Laboratory data

composition & method & cell volume [Å³] \\
\hline
Tb3Fe5O12 (garnet, Ia-3d, 160 atoms per cell, 290 K, neutron powder diffraction) & experiment & 1920 \\
BaHClO (Pnma, Z = 4, 295 K, X-ray diffraction) & experiment & 300 \\
NaLi2PO4 (orthorhombic, Pnma, 32 atoms per cell, Pmnb setting, powder XRD reference data) & experiment & 338 \\
Ni3S2 (heazlewoodite, R32, hexagonal axes, Z = 3) & experiment & 204 \\
NaYS2 (R-3m, hexagonal axes, 12 atoms per cell, powder, diffraction) & experiment & 271 \\
Cr2WO6 (P42/mnm, 18 atoms per cell, diffraction) & experiment & 186 \\
Sb2Se3 (Pnma, Z = 4, diffraction) & experiment & 538 \\
InGaZn2O5 ((1,2)-type, P63/mmc, Z = 2) & experiment & 211 \\
CeO2 (Fm-3m, Z = 4, powder, 293 K) & experiment & 158 \\
RbNa2Ge17 (Fd-3m, Z = 8, diffraction) & experiment & 3710 \\
C18H18CoN4O6 (P-1, 47 atoms per cell, 150 K, diffraction) & experiment & 455 \\
Li2BaSi (Pmmn, 8 atoms per cell, 295 K, X-ray diffraction) & experiment & 198 \\
RbDyS2 (R-3m, hexagonal axes, 12 atoms per cell) & experiment & 327 \\
CuBr2 (C2/m, Z = 2, 293 K, diffraction) & experiment & 154 \\
TiNiO3 (R-3, hexagonal axes, Z = 6, single crystal, 100 K, single-crystal X-ray diffraction) & experiment & 301 \\
FeSi (P213, Z = 4) & experiment & 91 \\
PbF2 (fluorite, Fm-3m, 12 atoms per cell) & experiment & 209 \\
Gd5Pt2In4 (Pbam, Z = 2, polycrystal, 295 K, powder XRD) & experiment & 539 \\
Sr5Au2O8 (F222, Z = 4, diffraction) & experiment & 898 \\
CuTe (Pmmn, Z = 2, diffraction) & experiment & 90 \\
H5C5Br2N (Pca21, Z = 4, 297 K, diffraction) & experiment & 706 \\
Ba21Al40 (P31m, Z = 1, 293 K, diffraction) & experiment & 1660 \\
Na2TePO11 (P63, Z = 2, diffraction) & experiment & 456 \\
NdGa2 (P6/mmm, 3 atoms per cell, diffraction) & experiment & 68 \\
PbS (galena, Fm-3m, Z = 4) & experiment & 207 \\
Rb2KVF6 (elpasolite, Fm-3m, Z = 4, powder diffraction) & experiment & 694 \\
NaF (Fm-3m, Z = 4, 341 K, diffraction) & experiment & 100 \\
Na8Si46 (type-I clathrate, Pm-3n, 54 atoms per cell, 298 K) & experiment & 1060 \\
Sr2NiTeO6 (C2/m, 20 atoms per cell, diffraction) & experiment & 247 \\
CeVO3 (Pm-3m, 5 atoms per cell, diffraction) & experiment & 59 \\
CaMoO4 (tetragonal scheelite, I41/a, 24 atoms per cell, synchrotron powder XRD) & experiment & 312 \\
Mn2VGa (Fm-3m, Z = 4, diffraction) & experiment & 226 \\